Co$_4$Ni$_3$Pt [R-3m, no. 166]
functional: DFT-r2SCAN
formation energy: -0.01 eV per atom

Fe$_2$MnSi [P4/mmm, no. 123]
functional: DFT-r2SCAN
formation energy: -0.22 eV per atom

Ge$_2$N$_2$O [Cmc2$_1$, no. 36]
functional: DFT (LDA)
remark: doubtful: it includes the strain energy of another functional's geometry
formation energy: -0.82 eV per atom

NaO$_6$Si$_2$Tb [P-1, no. 2]
functional: DFT-r2SCAN
formation energy: -3.16 eV per atom

FeLaMnSi$_2$ [I-4m2, no. 119]
functional: DFT-r2SCAN
formation energy: -0.55 eV per atom

AuCl [I4$_1$/amd, no. 141]
functional: DFT-HSE06
formation energy: -0.29 eV per atom
lab value: formation enthalpy = -34.7 kJ/mol (298.15 K)

CsFeI$_4$ [I-4, no. 82]
functional: r²SCAN+U+rVV10
formation energy: -0.81 eV per atom

C$_2$NbTa [P-6m2, no. 187]
functional: DFT-PBE
formation energy: -0.48 eV per atom

half-Heusler TiNiGe [F-43m]
functional: DFT-PBEsol
formation energy: -0.74 eV per atom

BiBrTe [Pnma, no. 62]
functional: r²SCAN+rVV10
formation energy: -0.49 eV per atom
lab value: BiBrTe (P3m1): formation enthalpy = -0.4394 eV/atom (298 K, from decomposition vapour pressure data)

H$_3$NSc$_2$ [P-3m1, no. 164]
functional: DFT-r2SCAN
formation energy: -1.09 eV per atom

ClHLa [R-3m, no. 166]
functional: r²SCAN+rVV10
formation energy: -1.69 eV per atom

F$_9$In$_2$Lu [C2/c, no. 15]
functional: DFT-r2SCAN
formation energy: -3.30 eV per atom

NNaZn [P6$_3$/mmc, no. 194]
functional: DFT-r2SCAN
formation energy: -0.11 eV per atom

Au$_3$Zn [I4/mmm, no. 139]
functional: DFT-r2SCAN
formation energy: -0.13 eV per atom

CaMnN$_2$ [R-3m, no. 166]
functional: r²SCAN+rVV10
formation energy: -0.94 eV per atom